First-principles data

WO(P$_2$O$_7$) [#12] was studied in r2SCAN+rVV10 shifted to the HSE06 gap, where its n(0) equals 1.87, its electronic dielectric constant equals 3.48, its refractive index at a wavelength of 589 nm equals 1.91, its birefringence Δn at long wavelengths equals 0.105, its birefringence at 589 nm equals 0.107 and its constringence equals 27.

Ra$_2$BiTaO$_6$ [#12] was studied in r2SCAN shifted to the HSE06 gap, where its n(0) equals 2.20, its electronic dielectric constant equals 4.84, its refractive index at a wavelength of 589 nm equals 2.27, its birefringence Δn at long wavelengths equals 0.003, its birefringence at 589 nm equals 0.002 and its constringence equals 23.

C16H8F8I4S2 [P-1] was studied in r2SCAN+rVV10 shifted to the HSE06 gap, where its n(0) equals 1.87, its electronic dielectric constant equals 3.50, its refractive index at a wavelength of 589 nm equals 1.93, its birefringence Δn at long wavelengths equals 0.485, its birefringence at 589 nm equals 0.566 and its constringence equals 20.

Bi$_2$SiO$_5$ [#62] was studied in r2SCAN shifted to the HSE06 gap, where its n(0) equals 2.12, its electronic dielectric constant equals 4.48, its refractive index at a wavelength of 589 nm equals 2.18, its birefringence Δn at long wavelengths equals 0.079, its birefringence at 589 nm equals 0.089 and its constringence equals 25.

CeClF$_3$ [#12] was studied in r2SCAN shifted to the HSE06 gap, where its n(0) equals 1.93, its electronic dielectric constant equals 3.73, its refractive index at a wavelength of 589 nm equals 2.12, its birefringence Δn at long wavelengths equals 0.340, its birefringence at 589 nm equals 0.558 and its direct absorption onset at α = 1 μm⁻¹ equals 2.57 eV.

Ba5Sn2P6 [Pbam] was studied in r2SCAN+rVV10 shifted to the HSE06 gap, where its n(0) equals 3.01, its electronic dielectric constant equals 9.07, its refractive index at a wavelength of 589 nm equals 3.48, its birefringence Δn at long wavelengths equals 0.054, its birefringence at 589 nm equals 0.311 and its direct absorption onset at α = 1 μm⁻¹ equals 1.10 eV.

K$_2$LiVF$_6$ [#225] was studied in r2SCAN+U shifted to the HSE06 gap, where its n(0) equals 1.48, its electronic dielectric constant equals 2.19, its refractive index at a wavelength of 589 nm equals 1.49, its constringence equals 78, its direct absorption onset at α = 1 μm⁻¹ equals 3.70 eV and its calculated onset energy in excess of the band gap E$_g$ equals 0.16 eV.

In experiments on MgSe (Fm-3m), the refractive index is 2.44 (rock salt, at 589 nm) and the electronic permittivity is 5.95 (rock-salt). Within r2SCAN shifted to the HSE06 gap, rocksalt MgSe is found to have a n(0) of 2.43, an electronic dielectric constant of 5.90, a refractive index at a wavelength of 589 nm of 2.55, a constringence of 16, a direct absorption onset at α = 1 μm⁻¹ of 3.55 eV and a calculated onset energy in excess of the band gap E$_g$ of 0.90 eV.

Within r2SCAN shifted to the HSE06 gap, TbScGe$_2$O$_7$ [#5] is found to have a n(0) of 1.81, an electronic dielectric constant of 3.27, a refractive index at a wavelength of 589 nm of 1.83, a birefringence Δn at long wavelengths of 0.044, a birefringence at 589 nm of 0.046 and a constringence of 49.

Pa$_2$AmO$_7$ [#166] was studied in r2SCAN shifted to the HSE06 gap, where its n(0) equals 2.29, its electronic dielectric constant equals 5.26, its refractive index at a wavelength of 589 nm equals 2.41, its birefringence Δn at long wavelengths equals 0.125, its birefringence at 589 nm equals 0.165 and its direct absorption onset at α = 1 μm⁻¹ equals 2.48 eV.

Li$_2$Ga$_2$GeS$_6$ [#43] was studied in r2SCAN shifted to the HSE06 gap, where its n(0) equals 2.19, its electronic dielectric constant equals 4.79, its refractive index at a wavelength of 589 nm equals 2.27, its birefringence Δn at long wavelengths equals 0.026, its birefringence at 589 nm equals 0.029 and its constringence equals 19.

C35H30BrFN4O4 [P1] was studied in r2SCAN+rVV10 shifted to the HSE06 gap, where its n(0) equals 1.74, its electronic dielectric constant equals 3.04, its refractive index at a wavelength of 589 nm equals 1.80, its birefringence Δn at long wavelengths equals 0.199, its birefringence at 589 nm equals 0.259 and its constringence equals 16.

Within r2SCAN+U+rVV10 shifted to the HSE06 gap, Pb3MnBr8 [C222] is found to have a n(0) of 2.17, an electronic dielectric constant of 4.69, a refractive index at a wavelength of 589 nm of 2.30, a birefringence Δn at long wavelengths of 0.114, a birefringence at 589 nm of 0.182 and a constringence of 9.8.

Li$_2$Ag$_2$MgCl$_6$ [#12] was studied in r2SCAN shifted to the HSE06 gap, where its n(0) equals 1.80, its electronic dielectric constant equals 3.23, its refractive index at a wavelength of 589 nm equals 1.82, its birefringence Δn at long wavelengths equals 0.032, its birefringence at 589 nm equals 0.036 and its constringence equals 42.

Within r2SCAN shifted to the HSE06 gap + spin-orbit coupling, struvite-type TlMgAsO$_4$·6H$_2$O is found to have a n(0) of 1.63, an electronic dielectric constant of 2.65, a refractive index at a wavelength of 589 nm of 1.65, a birefringence Δn at long wavelengths of 0.008, a birefringence at 589 nm of 0.009 and a constringence of 43.

Measurements on LiAlSi2O6(H2O) (bikitaite) find a refractive index of 1.522 (single crystal, at 589 nm, greatest principal value, natural mineral). Li2Al2Si4O11(OH)2·H2O [P1] was studied in r2SCAN shifted to the HSE06 gap, where its n(0) equals 1.51, its electronic dielectric constant equals 2.28, its refractive index at a wavelength of 589 nm equals 1.52, its birefringence Δn at long wavelengths equals 0.023, its birefringence at 589 nm equals 0.024 and its constringence equals 79.

As measured, CoF2 (P42/mnm) has a refractive index of 1.547 (at 589 nm, greatest principal value). As measured, CoF2 (rutile, P42/mnm) has an electronic permittivity of 2.25 (single crystal, in the basal plane, 300 K, infrared reflectivity). Within r2SCAN+U shifted to the HSE06 gap, CoF$_2$ [#62] is found to have a n(0) of 1.53, an electronic dielectric constant of 2.34, a refractive index at a wavelength of 589 nm of 1.54, a birefringence Δn at long wavelengths of 0.050, a birefringence at 589 nm of 0.052 and a constringence of 67.

C$_{11}$H$_9$N$_5$OS [#2] was studied in r2SCAN+rVV10 shifted to the HSE06 gap, where its n(0) equals 1.83, its electronic dielectric constant equals 3.34, its refractive index at a wavelength of 589 nm equals 1.88, its birefringence Δn at long wavelengths equals 0.342, its birefringence at 589 nm equals 0.394 and its constringence equals 20.

Within r2SCAN shifted to the HSE06 gap, RbAg$_2$Be$_2$F$_7$ [#155] is found to have a n(0) of 1.50, an electronic dielectric constant of 2.26, a refractive index at a wavelength of 589 nm of 1.52, a birefringence Δn at long wavelengths of 0.021, a birefringence at 589 nm of 0.022 and a constringence of 53.

Rb2BrF7 [C2/c] was studied in r2SCAN shifted to the HSE06 gap, where its n(0) equals 1.70, its electronic dielectric constant equals 2.90, its refractive index at a wavelength of 589 nm equals 1.75, its birefringence Δn at long wavelengths equals 0.078, its birefringence at 589 nm equals 0.095 and its constringence equals 23.

Within r2SCAN+rVV10 shifted to the HSE06 gap, LiBiBr$_4$ [#12] is found to have a n(0) of 2.20, an electronic dielectric constant of 4.86, a refractive index at a wavelength of 589 nm of 2.33, a birefringence Δn at long wavelengths of 0.099, a birefringence at 589 nm of 0.120 and a constringence of 12.

Within r2SCAN+rVV10 shifted to the HSE06 gap, C$_7$H$_{18}$N$_2$O$_6$ [#4] is found to have a n(0) of 1.54, an electronic dielectric constant of 2.36, a refractive index at a wavelength of 589 nm of 1.55, a birefringence Δn at long wavelengths of 0.071, a birefringence at 589 nm of 0.076 and a constringence of 66.

As measured, Pb2CrO5 (C2/m) has a refractive index of 2.38 (phoenicochroite, single crystal, at 589 nm, middle principal value). phoenicochroite (Pb$_2$CrO$_5$) was studied in r2SCAN shifted to the HSE06 gap, where its n(0) equals 2.28, its electronic dielectric constant equals 5.19, its refractive index at a wavelength of 589 nm equals 2.41, its birefringence Δn at long wavelengths equals 0.100, its birefringence at 589 nm equals 0.133 and its constringence equals 11.

Within r2SCAN shifted to the HSE06 gap, SrAl$_2$(P$_2$O$_7$)$_2$ [#2] is found to have a n(0) of 1.62, an electronic dielectric constant of 2.61, a refractive index at a wavelength of 589 nm of 1.63, a birefringence Δn at long wavelengths of 0.015, a birefringence at 589 nm of 0.015 and a constringence of 90.

Within r2SCAN+rVV10 shifted to the HSE06 gap, K2PdP2S6 [Pnma] is found to have a n(0) of 2.26, an electronic dielectric constant of 5.11, a refractive index at a wavelength of 589 nm of 2.43, a birefringence Δn at long wavelengths of 0.206, a birefringence at 589 nm of 0.292 and a direct absorption onset at α = 1 μm⁻¹ of 2.70 eV.

Within r2SCAN+rVV10 shifted to the HSE06 gap, CsEr$_6$CI$_{12}$ [#148] is found to have a n(0) of 2.63, an electronic dielectric constant of 6.91, a refractive index at a wavelength of 589 nm of 2.72, a birefringence Δn at long wavelengths of 0.162, a birefringence at 589 nm of 0.094 and a direct absorption onset at α = 1 μm⁻¹ of 0.97 eV.

C$_{12}$H$_{18}$Br$_2$N$_2$O$_2$ [#2] was studied in r2SCAN+rVV10 shifted to the HSE06 gap, where its n(0) equals 1.79, its electronic dielectric constant equals 3.20, its refractive index at a wavelength of 589 nm equals 1.87, its birefringence Δn at long wavelengths equals 0.371, its birefringence at 589 nm equals 0.447 and its direct absorption onset at α = 1 μm⁻¹ equals 2.69 eV.

Within r2SCAN shifted to the HSE06 gap, RbZn2(HPO4)(PO4) [P-1] is found to have a n(0) of 1.53, an electronic dielectric constant of 2.34, a refractive index at a wavelength of 589 nm of 1.54, a birefringence Δn at long wavelengths of 0.020, a birefringence at 589 nm of 0.021 and a constringence of 73.

Cs$_4$Mg$_3$F$_{10}$ [#64] was studied in r2SCAN shifted to the HSE06 gap, where its n(0) equals 1.48, its electronic dielectric constant equals 2.19, its refractive index at a wavelength of 589 nm equals 1.49, its birefringence Δn at long wavelengths equals 0.003, its birefringence at 589 nm equals 0.003 and its constringence equals 93.

Ba$_2$PtPuO$_6$ [#12] was studied in r2SCAN shifted to the HSE06 gap, where its n(0) equals 2.71, its electronic dielectric constant equals 7.36, its refractive index at a wavelength of 589 nm equals 2.44, its birefringence Δn at long wavelengths equals 0.698, its birefringence at 589 nm equals 0.624 and its direct absorption onset at α = 1 μm⁻¹ equals 1.14 eV.

Ca$_2$SnS$_4$ [#40] was studied in r2SCAN+rVV10 shifted to the HSE06 gap, where its n(0) equals 2.32, its electronic dielectric constant equals 5.36, its refractive index at a wavelength of 589 nm equals 2.44, its birefringence Δn at long wavelengths equals 0.075, its birefringence at 589 nm equals 0.085 and its constringence equals 14.

Within r2SCAN+rVV10 shifted to the HSE06 gap, C$_7$H$_3$KN$_2$O$_6$ [#15] is found to have a n(0) of 1.77, an electronic dielectric constant of 3.12, a refractive index at a wavelength of 589 nm of 1.82, a birefringence Δn at long wavelengths of 0.461, a birefringence at 589 nm of 0.520 and a constringence of 19.